DFT results

At the PBEsol level, B2 ScRu (Pm3̄m) shows a mean linear expansion coefficient α at 300 K of 8.968 ×10⁻⁶ K⁻¹, an average Grüneisen parameter at 300 K of 1.688, a Cp at 300 K of 48.56 J/(mol K) and a third-law entropy at 298.15 K of 63.62 J/(mol K).
When PbSe (Fm-3m) is measured, the linear thermal expansion coefficient is 19 10⁻⁶/K (rock-salt, 300 K), the Grüneisen parameter is 1.65 (NaCl type), the heat capacity is 50.2 J/(mol K) and the standard entropy is 24.5 cal/(mol K) (NaCl type, 298 K). At the PET-OMAD-S (machine-learned potential) level, rock-salt lead selenide (PbSe) (Fm3̄m) shows a mean linear expansion coefficient α at 300 K of 22.02 ×10⁻⁶ K⁻¹, an average Grüneisen parameter at 300 K of 2.195, a Cp at 300 K of 51.36 J/(mol K) and a third-law entropy at 298.15 K of 105.32 J/(mol K).
At the PET-OMAD-S (machine-learned potential) level, AlB₅N₆ (P31m) shows a mean linear expansion coefficient α at 300 K of 2.067 ×10⁻⁶ K⁻¹, an average Grüneisen parameter at 300 K of 0.791, a Cp at 300 K of 121.9 J/(mol K) and a third-law entropy at 298.15 K of 61.63 J/(mol K).
According to PET-OMAD-S (machine-learned potential), HfGeO4 (I41md) has a mean linear expansion coefficient α at 300 K of 5.204 ×10⁻⁶ K⁻¹, an average Grüneisen parameter at 300 K of 1.131, a Cp at 300 K of 113.28 J/(mol K) and a third-law entropy at 298.15 K of 112.38 J/(mol K).
According to PBEsol, BaSr₂Al₃Si₃H₃ (R3) has a mean linear expansion coefficient α at 300 K of 12.45 ×10⁻⁶ K⁻¹, an average Grüneisen parameter at 300 K of 1.147, a Cp at 300 K of 222.4 J/(mol K) and a third-law entropy at 298.15 K of 272.3 J/(mol K).
When BaF2 (Fm-3m) is measured, the Grüneisen parameter is 1.8, the heat capacity is 71.21 J/(mol K) (fluorite, 298 K) and the standard entropy is 23.03 cal/(mol K) (298 K). According to PET-OMAD-S (machine-learned potential), cubic barium fluoride (BaF2) has a mean linear expansion coefficient α at 300 K of 20.64 ×10⁻⁶ K⁻¹, an average Grüneisen parameter at 300 K of 1.903, a Cp at 300 K of 72.54 J/(mol K) and a third-law entropy at 298.15 K of 98.88 J/(mol K).
Measurements on C (Fd-3m) find a linear thermal expansion coefficient of 1 10⁻⁶/K (diamond, 300 K, type IIa), a Grüneisen parameter of 1.1 (diamond, derived from expansion, compressibility and heat capacity), a heat capacity of 6.13 J/(mol K) (diamond, 293 K, type IIa) and a standard entropy of 0.58 cal/(mol K) (diamond, 298 K, third-law, heat capacities fitted to a universal curve, heat capacity integration). At the PBEsol level, cubic diamond (carbon) (C) shows a mean linear expansion coefficient α at 300 K of 1.033 ×10⁻⁶ K⁻¹, an average Grüneisen parameter at 300 K of 0.753, a Cp at 300 K of 6.297 J/(mol K) and a third-law entropy at 298.15 K of 2.351 J/(mol K).
According to PET-OMAD-S (machine-learned potential), Al₃BN₄ (P4̄3m) has a mean linear expansion coefficient α at 300 K of 3.446 ×10⁻⁶ K⁻¹, an average Grüneisen parameter at 300 K of 0.905, a Cp at 300 K of 114.48 J/(mol K) and a third-law entropy at 298.15 K of 70.792 J/(mol K).
As measured, BaTe (Fm-3m) has a standard entropy of 99.6 J/(mol K) (298 K). At the PBEsol level, rock-salt barium telluride (BaTe) (Fm3̄m) shows a mean linear expansion coefficient α at 300 K of 14.80 ×10⁻⁶ K⁻¹, an average Grüneisen parameter at 300 K of 1.466, a Cp at 300 K of 50.18 J/(mol K) and a third-law entropy at 298.15 K of 100.22 J/(mol K).
When Al (Fm-3m) is measured, the linear thermal expansion coefficient is 23.1 10⁻⁶/K (293 K), the Grüneisen parameter is 2.1 (close-packed), the heat capacity is 24.2 J/(mol K) (293 K) and the standard entropy is 28.3 J/(mol K) (298.15 K, evaluated compilation). According to LDA, Al (Fm-3m) has a mean linear expansion coefficient α at 300 K of 19.80 ×10⁻⁶ K⁻¹, an average Grüneisen parameter at 300 K of 2.079, a Cp at 300 K of 23.85 J/(mol K) and a third-law entropy at 298.15 K of 26.87 J/(mol K).
In the lab, CaSe (Fm-3m) shows a heat capacity of 48.1 J/(mol K) (B1, 298.15 K) and a standard entropy of 67 J/(mol K) (B1, 298.15 K). According to LDA, rock-salt calcium selenide (CaSe) (Fm3̄m) has a mean linear expansion coefficient α at 300 K of 13.62 ×10⁻⁶ K⁻¹, an average Grüneisen parameter at 300 K of 1.454, a Cp at 300 K of 48.20 J/(mol K) and a third-law entropy at 298.15 K of 67.82 J/(mol K).
In the lab, InP (F-43m) shows a linear thermal expansion coefficient of 4.4 10⁻⁶/K (298 K), a Grüneisen parameter of 0.6 (high-temperature value, thermal expansion), a heat capacity of 45.2 J/(mol K) (zincblende, 300 K, labelled c_v) and a standard entropy of 59.8 J/(mol K) (298.15 K, evaluated compilation). According to PBEsol, zinc-blende indium phosphide (InP) has a mean linear expansion coefficient α at 300 K of 4.411 ×10⁻⁶ K⁻¹, an average Grüneisen parameter at 300 K of 0.597, a Cp at 300 K of 45.32 J/(mol K) and a third-law entropy at 298.15 K of 64.68 J/(mol K).
At the PET-OMAD-S (machine-learned potential) level, ZrNbC2 (P4/mmm) shows a mean linear expansion coefficient α at 300 K of 6.550 ×10⁻⁶ K⁻¹, an average Grüneisen parameter at 300 K of 1.854, a Cp at 300 K of 75.52 J/(mol K) and a third-law entropy at 298.15 K of 68.92 J/(mol K).
Experimentally, Rh (Fm-3m) at ambient pressure has a linear thermal expansion coefficient of 8.3 10⁻⁶/K (mean coefficient), a Grüneisen parameter of 2.26 and a heat capacity of 25.4 J/(mol K) (283 to 373 K, mean over the range). Experimentally, Rh (fcc, Fm-3m) at ambient pressure has a standard entropy of 31.8 J/(mol K) (298 K). According to PBEsol, rhodium (Rh) (Fm3̄m) (under an applied pressure of 5 GPa) has a mean linear expansion coefficient α at 300 K of 6.928 ×10⁻⁶ K⁻¹, an average Grüneisen parameter at 300 K of 2.227, a Cp at 300 K of 24.50 J/(mol K) and a third-law entropy at 298.15 K of 29.93 J/(mol K).
As measured, BeTe (zinc blende, F-43m) at ambient pressure has a linear thermal expansion coefficient of 7.66 10⁻⁶/K (300 K). At the PET-OMAD-S (machine-learned potential) level, B3 beryllium telluride (BeTe) (under an applied pressure of 2 GPa) shows a mean linear expansion coefficient α at 300 K of 5.972 ×10⁻⁶ K⁻¹, an average Grüneisen parameter at 300 K of 0.759, a Cp at 300 K of 40.64 J/(mol K) and a third-law entropy at 298.15 K of 52.30 J/(mol K).
According to PET-OMAD-S (machine-learned potential), Hf₃Be (P6₃/mmc) has a mean linear expansion coefficient α at 300 K of 9.259 ×10⁻⁶ K⁻¹, an average Grüneisen parameter at 300 K of 1.309, a Cp at 300 K of 94.04 J/(mol K) and a third-law entropy at 298.15 K of 150.24 J/(mol K).
At the PET-OMAD-S (machine-learned potential) level, MgCdO2 (P4/mmm) shows a mean linear expansion coefficient α at 300 K of 16.00 ×10⁻⁶ K⁻¹, an average Grüneisen parameter at 300 K of 2.309, a Cp at 300 K of 88.64 J/(mol K) and a third-law entropy at 298.15 K of 98.48 J/(mol K).
In experiments on ZrN (Fm-3m), the linear thermal expansion coefficient is 7.2 10⁻⁶/K (cubic, 293 to 1273 K), the heat capacity is 40.4 J/(mol K) (B1, 298 K) and the standard entropy is 9.29 cal/(mol K) (298 K, S298 - S0, without zero-point entropy). At the PBEsol level, rock-salt ZrN (Fm-3m) shows a mean linear expansion coefficient α at 300 K of 6.070 ×10⁻⁶ K⁻¹, an average Grüneisen parameter at 300 K of 1.774, a Cp at 300 K of 39.86 J/(mol K) and a third-law entropy at 298.15 K of 37.18 J/(mol K).
At the PBEsol level, ordered GaSb₀.₅P₀.₅ (P4̄m2) shows a mean linear expansion coefficient α at 300 K of 6.161 ×10⁻⁶ K⁻¹, an average Grüneisen parameter at 300 K of 0.756, a Cp at 300 K of 46.18 J/(mol K) and a third-law entropy at 298.15 K of 65.52 J/(mol K).
According to PBEsol, B2 ScCu (Pm-3m) has a mean linear expansion coefficient α at 300 K of 13.17 ×10⁻⁶ K⁻¹, an average Grüneisen parameter at 300 K of 1.577, a Cp at 300 K of 49.56 J/(mol K) and a third-law entropy at 298.15 K of 74.98 J/(mol K).
At the PET-OMAD-S (machine-learned potential) level, La4As3P (Pm-3m) shows a mean linear expansion coefficient α at 300 K of 5.650 ×10⁻⁶ K⁻¹, an average Grüneisen parameter at 300 K of 0.940, a Cp at 300 K of 195.52 J/(mol K) and a third-law entropy at 298.15 K of 349.12 J/(mol K).
In experiments on Ti (P63/mmc), the Grüneisen parameter is 1.2. In experiments on Ti (phase not stated), the linear thermal expansion coefficient is 8.6 10⁻⁶/K (nominal average value). In experiments on Ti (α, P63/mmc), the heat capacity is 26 J/(mol K) (298 K) and the standard entropy is 30.63 J/(mol K) (298 K). At the PBEsol level, titanium (Ti) (Fm3̄m) shows a mean linear expansion coefficient α at 300 K of 8.010 ×10⁻⁶ K⁻¹, an average Grüneisen parameter at 300 K of 1.110, a Cp at 300 K of 25.05 J/(mol K) and a third-law entropy at 298.15 K of 34.75 J/(mol K).
In the lab, MgAg (Pm-3m) shows a linear thermal expansion coefficient of 21 10⁻⁶/K (293 K) and a heat capacity of 48.8 J/(mol K) (290 to 373 K). According to PET-OMAD-S (machine-learned potential), beta′-MgAg has a mean linear expansion coefficient α at 300 K of 23.10 ×10⁻⁶ K⁻¹, an average Grüneisen parameter at 300 K of 2.090, a Cp at 300 K of 49.32 J/(mol K) and a third-law entropy at 298.15 K of 75.24 J/(mol K).
At the PBEsol level, CsCl-type LuHg (Pm-3m) shows a mean linear expansion coefficient α at 300 K of 13.13 ×10⁻⁶ K⁻¹, an average Grüneisen parameter at 300 K of 1.788, a Cp at 300 K of 51.38 J/(mol K) and a third-law entropy at 298.15 K of 106.22 J/(mol K).
According to PET-OMAD-S (machine-learned potential), Mg₂AgAu (P4/mmm) has a mean linear expansion coefficient α at 300 K of 21.43 ×10⁻⁶ K⁻¹, an average Grüneisen parameter at 300 K of 2.189, a Cp at 300 K of 98.44 J/(mol K) and a third-law entropy at 298.15 K of 154.56 J/(mol K).
According to PBEsol, Be₃ZnTe₄ (P4̄3m) has a mean linear expansion coefficient α at 300 K of 7.711 ×10⁻⁶ K⁻¹, an average Grüneisen parameter at 300 K of 0.877, a Cp at 300 K of 173.84 J/(mol K) and a third-law entropy at 298.15 K of 239.92 J/(mol K).
Measurements on NaCl (Fm-3m) find a linear thermal expansion coefficient of 40 10⁻⁶/K (300 K), a Grüneisen parameter of 1.62 (298.15 K, thermodynamic), a heat capacity of 50.5 J/(mol K) (298 K) and a standard entropy of 72.8 J/(mol K) (NaCl type, 298 K). At the PBEsol level, rock-salt NaCl (Fm-3m) shows a mean linear expansion coefficient α at 300 K of 37.41 ×10⁻⁶ K⁻¹, an average Grüneisen parameter at 300 K of 1.642, a Cp at 300 K of 50.42 J/(mol K) and a third-law entropy at 298.15 K of 71.58 J/(mol K).